DFT results

r2SCAN run on Ta4Cu3 [P6/mmm] finished: volume = 15.1 A^3/atom
PBEsol run on In8As7Sb [P-4m2, #115], +3.6% (001) biaxial strain finished: volume = 29.8 A^3/atom
HSEsol run on BeLi2Cl4 [I-42m] finished: volume = 21.3 A^3/atom
SG4 run on Sr3TiAl2O9 [P-3m1, #164], +1% (0001) biaxial strain finished: volume = 11.4 A^3/atom
r2SCAN+U run on NiInO3 [P21/c, #14] finished: volume = 10.2 A^3/atom
r2SCAN run on LaInHgS3 [Cmcm, #63], -1% uniaxial strain parallel to [100] finished: volume = 28.2 A^3/atom
r2SCAN+rVV10 run on Tb3NTe3 [P21/c, #14] finished: volume = 28.2 A^3/atom
r2SCAN+rVV10 run on RbErCdBr6 [P-31c, #163] finished: volume = 36.0 A^3/atom
r2SCAN run on AgAuAl2O4 [P-6m2, #187] finished: volume = 11.1 A^3/atom
r2SCAN run on SrYScTe4 [P2/m] finished: volume = 34.9 A^3/atom
r2SCAN run on Sc2CoNi [P4/mmm, #123] finished: volume = 15.7 A^3/atom
PBEsol run on Cs2HfBr6 [P-3m1, #164] finished: volume = 34.5 A^3/atom
PBEsol run on MgCdSc3Ag [I4/mmm, #139], -1% (110) biaxial strain finished: volume = 20.7 A^3/atom
r2SCAN+rVV10 run on Y3Pt4Ga7 [C2/m, #12], treated as non-magnetic finished: volume = 18.0 A^3/atom
SevenNet-l3i5 (machine-learned potential) run on ReO3-type WO3, +2.4% (111) biaxial strain finished: volume = 14.7 A^3/atom [experiment: unstrained WO3 (P21/c): volume 13.24 Å³/atom (diffraction)]
PBEsol run on Ti4IrAu [P4/mmm, #123] finished: volume = 15.8 A^3/atom
r2SCAN run on Nb5Ag [Cmmm, #65], +3% uniaxial strain parallel to [100] finished: volume = 18.0 A^3/atom
r2SCAN run on Ni5Si [Cmmm] finished: volume = 10.5 A^3/atom
r2SCAN+U run on Nb4VO12 [P1] finished: volume = 12.6 A^3/atom
rSCAN run on AlSb, -1.2% (001) biaxial strain finished: volume = 29.2 A^3/atom [experiment: unstrained AlSb (F-43m): volume 28.86 Å³/atom (diffraction)]
r2SCAN+rVV10 run on C12H14CoN4O6 [P-1, #2] finished: volume = 9.1 A^3/atom [experiment: volume 9.91 Å³/atom (298 K, diffraction)]
r2SCAN run on Ti2IrAl3 [P63/mmc, #194] finished: volume = 15.5 A^3/atom
r2SCAN+rVV10 run on Ag4WTe4 [P1, #1] finished: volume = 24.2 A^3/atom
r2SCAN+rVV10 run on Pt(IO3)4 [P-1, #2] finished: volume = 14.6 A^3/atom